Computed values

ZrCo2Si2 [Fmmm, No. 69] was studied in PET-OMAD-S (machine-learned potential), where its coefficient of linear expansion at room temperature averaged over the three principal axes equals 8.024 ppm/K, its heat-capacity-weighted average of the mode Grüneisen parameters at room temperature equals 1.633, its constant-pressure heat capacity at room temperature equals 107.30 J/(mol K) and its entropy at 298.15 K equals 112.25 J/(mol K).
BaGaGeH [P3m1, No. 156] was studied in PET-OMAD-S (machine-learned potential), where its entropy at 298.15 K equals 127.20 J/(mol K).
Cu2AlInTe4 [I-4] was studied in PBEsol, where its constant-pressure heat capacity at room temperature equals 191.44 J/(mol K) and its entropy at 298.15 K equals 324.08 J/(mol K).
NbBe2B2 [I4/mmm] was studied in PBEsol, harmonic, where its edge ratio ν_high/ν_low of the lowest-frequency vibrational band gap calculated with PBEsol (1 if no gap opens) equals 1.54, its zero-point vibrational energy calculated with PBEsol equals 90.6 meV atom⁻¹, its PBEsol vibrational entropy S_vib at 298 K equals 56.5 J/(mol K) and its PBEsol harmonic phonon heat capacity CV at 298 K equals 79.5 J/(mol K).
OsB2 [P63/mmc] was studied in PBEsol, where its softest optical mode frequency at q = 0 (negative if unstable) equals 131.8 1/cm, its coefficient of linear expansion at room temperature averaged over the three principal axes equals 4.125 ppm/K, its basal-plane linear expansion coefficient α⊥ at room temperature equals 4.057 ppm/K, its CTE ∥ c at room temperature equals 4.262 ppm/K, its heat-capacity-weighted average of the mode Grüneisen parameters at room temperature equals 1.347 and its constant-pressure heat capacity at room temperature equals 48.99 J/(mol K).
Within PBEsol, quasi-harmonic to first order, at constant pressure, with the electrons' part, if any, Zr5Ir3N [P63/mcm, No. 193] is found to have an isobaric heat capacity Cp at room temperature (PBEsol) of 216.0 J/(mol K).
In the lab, KF (Fm-3m) shows a linear thermal expansion coefficient of 30 10⁻⁶/K, a Grüneisen parameter of 1.45 (298.15 K, thermodynamic), a heat capacity of 49 J/(mol K) (300 K) and a standard entropy of 66.6 J/(mol K) (298 K). Within LDA, KF [Fm-3m] is found to have a coefficient of linear expansion at room temperature averaged over the three principal axes of 25.68 ppm/K, a heat-capacity-weighted average of the mode Grüneisen parameters at room temperature of 1.509, a constant-pressure heat capacity at room temperature of 48.28 J/(mol K) and an entropy at 298.15 K of 62.16 J/(mol K).
When ZnS (P63mc) is measured, the linear thermal expansion coefficient is 6.2 10⁻⁶/K (wurtzite 2H, 298 K, average coefficient). When ZnS (phase not stated) is measured, the Grüneisen parameter is 0.76 (298 K). When ZnS (sphalerite, F-43m) is measured, the heat capacity is 46.12 J/(mol K). Within PBEsol, wurtzite ZnS [P63mc, No. 186] is found to have a softest optical mode frequency at q = 0 (negative if unstable) of 69.06 1/cm, a coefficient of linear expansion at room temperature averaged over the three principal axes of 6.463 ppm/K, a basal-plane linear expansion coefficient α⊥ at room temperature of 6.775 ppm/K, a CTE ∥ c at room temperature of 5.839 ppm/K, a heat-capacity-weighted average of the mode Grüneisen parameters at room temperature of 0.786 and a constant-pressure heat capacity at room temperature of 45.20 J/(mol K).
Within PET-OMAD-S (machine-learned potential), TaW2Ti [Pmmm] is found to have a softest optical mode frequency at q = 0 (negative if unstable) of 114.3 1/cm, a coefficient of linear expansion at room temperature averaged over the three principal axes of 7.021 ppm/K, a heat-capacity-weighted average of the mode Grüneisen parameters at room temperature of 1.776, a constant-pressure heat capacity at room temperature of 96.04 J/(mol K) and an entropy at 298.15 K of 141.32 J/(mol K).
anti-Ruddlesden-Popper Ca4Sb2O was studied in r²SCAN+rVV10, harmonic, where its r2SCAN first phonon gap ω_top/ω_bottom (no gap = 1) equals 1.04, its zero-point energy (ZPE) calculated with r2SCAN equals 32.5 meV atom⁻¹ and its phonon entropy at 298 K calculated with r2SCAN equals 234.5 J/(mol K).
Within PET-OMAD-S (machine-learned potential), Cd4SeTe3 [P-4m2, No. 115] is found to have a softest optical mode frequency at q = 0 (negative if unstable) of 31.95 1/cm, a coefficient of linear expansion at room temperature averaged over the three principal axes of 7.244 ppm/K, a heat-capacity-weighted average of the mode Grüneisen parameters at room temperature of 0.741, a constant-pressure heat capacity at room temperature of 195.28 J/(mol K) and an entropy at 298.15 K of 372.72 J/(mol K).
Within PBEsol, quasi-harmonic to first order, at constant pressure, with the electrons' part, if any, Mo2PdAl2B2 [Cmmm] is found to have an isobaric heat capacity Cp at room temperature (PBEsol) of 143.5 J/(mol K).